Simulation summary

crystal & symmetry & system & expt. & functional & remark & result \\
\hline
In$_{2}$Al$_{2}$GaBP$_{6}$ & Cm & - & - & r2SCAN meta-GGA & doubtful: the cell and its end members may not have kept one structure & energy relative to the composition-weighted average of GaAl$_{4}$BP$_{6}$ and GaIn$_{4}$BP$_{6}$ in their Cm forms -5.871 meV/atom \\
half-Heusler BiPtSc & - & - & - & HSE06 + SOC & - & intrinsic thermopower at 300 K 4 uV/K; intrinsic thermopower at 600 K 8 uV/K; intrinsic thermopower at 900 K 6 uV/K \\
Al$_{5}$Mg$_{3}$BiTe$_{9}$ & P1 & - & - & r2SCAN meta-GGA & - & B$_{0}$ 29 GPa \\
AgNbZr & P4/nmm & - & - & r2SCAN meta-GGA & - & theoretical bandgap energy 0.00 eV \\
c-Zr$_{3}$N$_{4}$ & I-43d & +1% biaxial strain in the (001) plane & - & r2SCAN meta-GGA & - & lowest zone-centre optic mode frequency (negative when imaginary) 120.5 cm-1 \\
MnHf$_{6}$As$_{2}$ & P-62m & - & - & r2SCAN meta-GGA & - & enthalpy of formation -0.63 eV per atom \\
AlCuS$_{2}$ & P-4m2 & V$_\text{S}$ & - & r2SCAN with HSE06 band edges & - & zero-phonon energy for hole capture at a centre of charge -1 1.74 eV; lattice relaxation energy for hole capture by the -1 charge state 0.31 eV; mean phonon energy of the q → q + 1 hole-capture transition with q = -1 32 meV; lower-bound Huang-Rhys factor for capture of a hole by the defect with charge -1 9.7; classical barrier height E$_{b}$ for nonradiative h⁺ capture at q = -1 1.68 eV; PL peak position for radiative hole capture by the -1 charge state 1.43 eV \\
LiC12 & P6/mmm & - & - & r2SCAN+rVV10 & - & ρ × λ (worst axis) 52.5 ×10⁻¹⁶ Ω m² \\
Y$_{2}$La$_{3}$Mg & P4/mmm & - & - & DFT-LDA & - & enthalpy of formation -0.02 eV per atom \\
InSrRbO$_{3}$ & Cmcm & - & - & r2SCAN meta-GGA & - & electron occupation of the 4p subshell per rubidium atom 5.9; centroid of the occupied Rb 4p PDOS (E$_{VBM}$ = 0) -10.19 eV; electron occupation of the 5s subshell per indium atom 0.6; centroid of the occupied In 5s PDOS (E$_{VBM}$ = 0) -4.05 eV; electron occupation of the 5p subshell per indium atom 0.8; centroid of the occupied In 5p PDOS (E$_{VBM}$ = 0) -2.14 eV \\
SrZn2WN4 & I-42m & - & - & r2SCAN meta-GGA & - & electron Fröhlich parameter α$_{e}$ 1.17; polaron binding energy E$_{pol}$ (electron) 71 meV; e⁻ polaron eff. mass 0.88 m_e; hole Fröhlich coupling constant 1.54; binding energy of the hole polaron 91 meV; average energy of the polar longitudinal-optic modes 59 meV \\
Sn$_{2}$Zn$_{2}$SiGeO$_{10}$ & C2 & - & - & DFT (PBEsol) & - & theoretical bandgap energy 2.15 eV \\
AcVO4 & I41/amd & - & - & HSE06 hybrid DFT & - & theoretical bandgap energy 4.66 eV \\
Nb$_{2}$Mn$_{3}$Co$_{3}$O$_{16}$ & P1 & - & - & r2SCAN+U & - & effective electron mass at 18° to the a* axis 4.1 m_e; effective mass of electrons at an angle of 18° to the crystallographic b axis 6.5 m_e; effective electron mass along c* 38 m_e \\
NiCo$_{2}$V & P4/mmm & - & - & r2SCAN meta-GGA & - & absorptive part of the interband relative permittivity at 3 eV 27; absorptive part of the interband relative permittivity at 5 eV 6.4 \\
AlRu$_{3}$NbTi(010) slab & Amm2 & 8.6 Å film & - & r2SCAN meta-GGA & - & γ$_{surf}$ 2.69 J m-2 \\
TaK$_{2}$F$_{7}$ & Pnma & - & - & r2SCAN meta-GGA & - & enthalpy of formation -3.46 eV per atom \\
Zn$_{3}$AuNi$_{2}$Hf$_{3}$ & P-62m & - & - & r2SCAN meta-GGA & - & elastic stiffness C11 241 GPa; elastic stiffness C12 102 GPa; elastic stiffness C13 124 GPa; elastic stiffness C33 186 GPa; elastic stiffness C44 83.2 GPa \\
α-Li$_{2}$O & - & - & bulk modulus = 82 GPa (300 K, from elastic constants by inelastic neutron scattering) & AM05 & - & B$_{0}$ 80 GPa \\
C$_{12}$H$_{13}$Cl$_{3}$O & P2$_{1}$ & - & - & r2SCAN + SOC & - & energy separation of the spin-split valence bands 0.00 meV; CB spin splitting 0.00 meV \\
Ba4ZnScOsMoO12 & P4/mmm & - & - & r2SCAN+U+rVV10 & - & V/N 13.3 A^3/atom \\
defect chalcopyrite In$_{2}$HgSe$_{4}$ & - & bands: hse06, direction: fastest, kelvin: 300, field: 20, length: 50 & - & ensemble Monte Carlo (on r2SCAN's valleys corrected by HSE06) & - & peak electron drift velocity 1.58 10⁷ cm/s; electric field to reach 90% of the maximum electron drift velocity 17 kV/cm; electron peak-velocity field 22 kV/cm; drop in electron drift velocity from its peak to its value at twice the peak field 30 %; electron v$_{d}$ (20 kV/cm) 1.56 10⁷ cm/s; average electron energy at 20 kV/cm 0.306 eV \\
InCu$_{10}$Ca & Pmmm & - & - & r2SCAN meta-GGA & - & electron occupation of the 3d subshell per copper atom 9.8; copper 3d band centre (filled states only, Fermi level at zero) -3.09 eV; electron occupation of the 5s subshell per indium atom 1.4; indium 5s band centre (filled states only, Fermi level at zero) -5.52 eV; electron occupation of the 5p subshell per indium atom 2.5; indium 5p band centre (filled states only, Fermi level at zero) -3.59 eV \\
Ag$_{5}$Pd$_{6}$S & Immm & - & - & r2SCAN meta-GGA & - & volume-normalised absorption cross-section of a small spherical particle in water over 400–700 nm 20 μm²/μm³; volume-normalised absorption cross-section of a small spherical particle in water over 700–1350 nm 5.1 μm²/μm³ \\